Values from experiment

[lab-measured] Rb2Cr2O7 (P-1, 22 atoms per cell, 293 K, diffraction): unit-cell volume = 389.5 Å³
[lab-measured] CuInSe2 (chalcopyrite, I-42d, 16 atoms per cell): unit-cell volume = 389.6 Å³
[lab-measured] Au9In4 (Al4Cu9 type, P-43m, Z = 4): unit-cell volume = 949.6 Å³
[lab-measured] TlAuF6 (P41212, Z = 8, diffraction): unit-cell volume = 913.4 Å³
[lab-measured] NdIrP (I41md, 12 atoms per cell, X-ray diffraction): unit-cell volume = 235 Å³
[lab-measured] Cr3Ir (A15, Pm-3n, 8 atoms per cell): unit-cell volume = 102.4 Å³
[lab-measured] ZnMnO3 (R-3, hexagonal axes, 30 atoms per cell, 295 K): unit-cell volume = 293.8 Å³
[lab-measured] SmHgPd (P-62m, 9 atoms per cell, diffraction): unit-cell volume = 195.6 Å³
[lab-measured] Cr5S6 (hP22, P-31c, 22 atoms per cell): unit-cell volume = 356.7 Å³
[lab-measured] Be3Al2(SiO3)6 (beryl, P6/mcc, 58 atoms per cell): unit-cell volume = 675.2 Å³
[lab-measured] YRu4P12 (filled skutterudite, Im-3, Z = 2): unit-cell volume = 517.7 Å³
[lab-measured] NpFe2 (Fd-3m, Z = 8, powder diffraction): unit-cell volume = 364.6 Å³
[lab-measured] ErLiF4 (scheelite, I41/a, Z = 4): unit-cell volume = 283.3 Å³
[lab-measured] Mo2Zr (C15, Fd-3m, Z = 8): unit-cell volume = 438.3 Å³
[lab-measured] BaSc2Si3O10 (P21/m, Z = 2, diffraction): unit-cell volume = 396 Å³
[lab-measured] Th2Co7 (α, Ce2Ni7 type, P63/mmc, Z = 4, X-ray powder diffraction): unit-cell volume = 539.5 Å³
[lab-measured] SnP3 (SnP3 type, R-3m, Z = 6, hexagonal axes): unit-cell volume = 495.6 Å³
[lab-measured] Sr2NiO2Cu2Se2 (tetragonal Sr2Mn3Sb2O2 type, I4/mmm, 18 atoms per cell, 300 K, combined synchrotron X-ray and neutron powder diffraction): unit-cell volume = 298.4 Å³
[lab-measured] La3Ni2O7 (Ruddlesden-Popper bilayer (2222), Cmcm, Z = 4, 300 K, Cmcm setting, single crystal XRD): unit-cell volume = 602.9 Å³
[lab-measured] TiO2 (P42/mnm, 6 atoms per cell, diffraction): unit-cell volume = 62.43 Å³
[lab-measured] Cs3SiF7 (P4/mbm, 22 atoms per cell, diffraction): unit-cell volume = 425.7 Å³
[lab-measured] K2PtBr6 (Fm-3m, 36 atoms per cell, experimental value quoted from Wruk et al.): unit-cell volume = 1091 Å³
[lab-measured] GdRh3 (CeNi3 type, P63/mmc, Z = 6): unit-cell volume = 413.6 Å³
[lab-measured] Ba2NdBiO6 (cubic, Fm-3m, Z = 4, powder, x-ray diffraction): unit-cell volume = 659.2 Å³
[lab-measured] Dy3InN (Pm-3m, Z = 1, diffraction): unit-cell volume = 109.6 Å³
[lab-measured] YVO3 (Pnma, Z = 4, diffraction): unit-cell volume = 222.9 Å³
[lab-measured] USi2Ru2 (I4/mmm, 10 atoms per cell, diffraction): unit-cell volume = 163.7 Å³
[lab-measured] LiInO2 (tetragonal α-LiFeO2 structure, I41/amd, 16 atoms per cell): unit-cell volume = 172.3 Å³
[lab-measured] H10C3N2O3 (P21/c, Z = 4, 293 K, diffraction): unit-cell volume = 569.7 Å³
[lab-measured] MoS2 (molybdenite type (C7), P63/mmc, Z = 2): unit-cell volume = 106.5 Å³
[lab-measured] Tl (α, hcp, P63/mmc, 2 atoms per cell): unit-cell volume = 57.56 Å³
[lab-measured] TaS2 (P63/mmc, Z = 2, diffraction): unit-cell volume = 115.1 Å³